First-principles data

- AuBrTe [P2<sub>1</sub>/c, no. 14]: r²SCAN+D4 density 7.61 g/cm³, energy above competing phases -20 meV/atom
- tetragonal LiBaAuSb₂ [P4/nmm, tetragonal]: r2SCAN volume 27.0 Å³/atom
- rock-salt LaS [Fm-3m]: PET-OMAD-S (machine-learned potential) volume 24.7 Å³/atom; vs measured: volume = 24.24 Å³/atom (diffraction)
- CsF<sub>6</sub>KPb<sub>2</sub> [I-42m, no. 121]: r2SCAN density 5.47 g/cm³, energy above competing phases 44 meV/atom, cohesive energy 3.91 eV/atom
- CuIr [P4/mmm, no. 123]: r2SCAN density of states within about 0.2 eV of the Fermi level 1.464 states/eV per atom, mean Fermi velocity 3.572 10⁵ m/s
- cubic rubidium hexafluorogermanate, lattice parameters set to Rb<sub>2</sub>PdF<sub>6</sub> values: GW (G₀W₀@PBE) calculated band gap 10.66 eV
- rhombohedral SnReCl₆ [R3, rhombohedral]: r2SCAN density 3.74 g/cm³, energy above competing phases 19 meV/atom, cohesive energy 3.31 eV/atom
- lanthanum oxytelluride [I4/mmm, no. 139], pH: 7: a Pourbaix diagram (r²SCAN, with tabulated energies of ions and oxides) driving force to decompose in water at pH 7 and 1.23 V 1.53 eV per atom, share of its atoms other than O and H that dissolve or leave as gas at pH 7 and 1.23 V 0.0 %, volume of the solids with oxygen that it turns into at pH 7 and 1.23 V, over its own 1.2
- hexagonal close-packed lutetium, at 0.5 GPa: PBEsol elastic Debye temperature 202.1 K; vs measured: Lu (P63/mmc) at ambient pressure: Debye temperature = 183.2 K (0 K, calorimetric)
- Br<sub>2</sub>NaRb [P4/mmm, no. 123]: PET-OMAD-S (machine-learned potential) (remark: doubtful: the cell and its end members may not have kept one structure) energy of mixing from NaBr and RbBr in the Fm-3m structure 72.28 meV/atom
- tetragonal hafnia, neutral vacancy on the Hf sublattice, simulation box of 24 atoms: HSE06@PBE calculated widest gap near the Fermi level 3.605 eV, calculated gap between filled and empty levels 1.500 eV, net spin moment of the cell 4 μB, largest spin moment on one atom 0.412 μB; vs measured: undoped HfO2 (monoclinic, P21/c): band gap = 5.7 eV
- CoSbZr [F-43m, no. 216], lattice parameters set to TiCoSb values: WC largest spin moment on one atom 0.000 μB